crystal  symmetry  case  functional  remark  result  experiment
monoclinic Sr₂RhF₇  P2₁/c, #14  -  DFT-r2SCAN  -  elastic stiffness C11 88.4 GPa; elastic stiffness C12 54.4 GPa; elastic stiffness C13 53.3 GPa; elastic stiffness C22 107 GPa; elastic stiffness C23 60.7 GPa; elastic stiffness C33 76.3 GPa  -
cubic CrIr₃  Pm3̄m, #221  -  v2-sregTM  -  net magnetic moment μ 0.33 μ_B/atom  -
Sc2MgGeC  P4/mmm  -  DFT-r2SCAN  -  small-sphere absorption in water over the 400–700 nm range 11 μm²/μm³; small-sphere absorption in water over the 700–1350 nm range 4.1 μm²/μm³  -
monoclinic BiRh₃Te₅  P2/m, #10  -  DFT-r2SCAN  -  average net Bader charge per Bi atom 0.48 e; average net Bader charge per Rh atom -0.26 e; average net Bader charge per Te atom 0.06 e  -
rhombohedral CuFe₂(PO₄)₃  R3̄c, #167  -  r2SCAN+U  -  ∂E_g/∂p 24.5 meV/GPa; theoretical hydrostatic deformation potential of the gap (dE_g/dlnV) -3.26 eV; theoretical direct-gap volume deformation potential a_V -1.76 eV; logarithmic volume derivative of the magnetic moment -0.08; bulk modulus (K) 133 GPa  -
monoclinic In₃GaSeS₃  Pm, #6  -  DFT-HSE06  -  theoretical maximum gap around the Fermi energy 2.256 eV; theoretical energy of the lowest unoccupied state relative to the highest occupied state 2.256 eV  -
Cs2MnS2  Ibam  -  r2SCAN+rVV10 and HSE06  -  maximum polar LO phonon wavenumber 311 cm-1  -
monoclinic Cs₃EuP₂S₈  P2₁, #4  -  r2SCAN+rVV10  -  site-projected magnetic moment of Eu 6.42 μB  -
tetragonal Zr₄CuSi  P4/mcc, #124  -  DFT-r2SCAN  -  K_0 117 GPa  -
trigonal RbSrGaF₆  P312, #149  -  DFT-HSE06  -  theoretical bandgap energy 8.10 eV  -
α-GeSe  -  -1.5% biaxial strain in the (001) plane, other dimensions held  DD-r2SCANH  -  theoretical smallest direct gap 1.279 eV  unstrained GeSe (orthorhombic layered, Pnma): smallest direct gap 1.21 eV (300 K, photoreflectance)
VCrMnRu  F-43m  99Ru Mössbauer spectrum  DFT-r2SCAN  -  Ru isomer shift relative to Ru metal 0.02 mm/s; eQV_zz(Ru) 0.00 mm/s  -
interface between PdCu₃ and c-BN(110)  -  -  r2SCAN with HSE06 band edges  this method failed its lab check  E_c − E_F at the interface 2.80 eV; E_F − E_v at the interface 2.98 eV  -
TiTc(100) deposited on SiO₂(001) (I4̄2d)  -  -  r2SCAN+rVV10 with HSE06 band edges  this method failed a lab check: a barrier's change between two metals on one substrate  E_c − E_F at the interface 2.43 eV; E_F − E_v at the interface 5.40 eV  -
Mg2Zn2SeTe3  P3m1  -  SevenNet-0+D3(BJ) (machine-learned potential)  -  lowest ω_opt(Γ) (< 0 if imaginary) 27.40 cm-1  -
monoclinic Cd₂P₆O₁₇  P2₁/c, #14  C substitutional on O, site 2a at 0 0 0, in the growth that favours it most  r2SCAN with HSE06 band edges  By its imaginary polar vibration the perfect crystal would distort at 0 K, and these numbers are for the undistorted form  formation energy at the VBM for charge state +1 1.96 eV; formation energy at the VBM for charge state 0 3.89 eV; formation energy at the VBM for charge state -1 7.46 eV; formation energy at the VBM for charge state -2 12.42 eV  -
rhombohedral CsSbF₆  R3̄, #148  -  DFT-r2SCAN  -  number of 2p electrons per fluorine atom in filled states 5.6; fluorine 2p band centre (filled states only, valence band top at zero) -1.12 eV  -
rhombohedral TaV₂Mo₂  R3̄m, #166  -  DFT-r2SCAN  -  volume per atom 15.1 Å^3/atom  -
(101̄) monoclinic BiAs₃S₆ surface  P2₁/m, #11  As-terminated, with S beneath, from the bulk band edges  DFT-HSE06  -  conduction band minimum below the vacuum level 4.02 eV  -
GaAs  -  +2.4% uniaxial strain along [111]  DFT (LDA)  -  lowest ω_opt(Γ) (< 0 if imaginary) 261.4 cm-1  -
tetragonal LiHg₂GaS₄  I4̄2m, #121  -  r2SCAN with spin–orbit coupling  -  valence-band spin splitting Δ_v 8 meV; coefficient α of the SOC-induced valence-band spin splitting 0.20 eV Å; spin-splitting energy ΔE (CB) 0.00 meV; conduction band spin splitting parameter α_c 0.09 eV Å  -
MnFe2PtPd2  P4mm  on the lattice of MnFe2PtNi2  DFT-r2SCAN  -  net magnetic moment μ 0.00 μ_B/atom  -
anatase TiO₂  -  F–Nb complex (F_O–Nb_Ti)  DFT-HSE06  -  binding energy E_b for F_O⁺ + Nb_Ti⁺ -> (F_O-Nb_Ti)²⁺ (positive = bound) -0.20 eV  -
orthorhombic Pd₂AuAs  Cmcm, #63  -  DFT-r2SCAN  -  theoretical bandgap energy 0.00 eV  -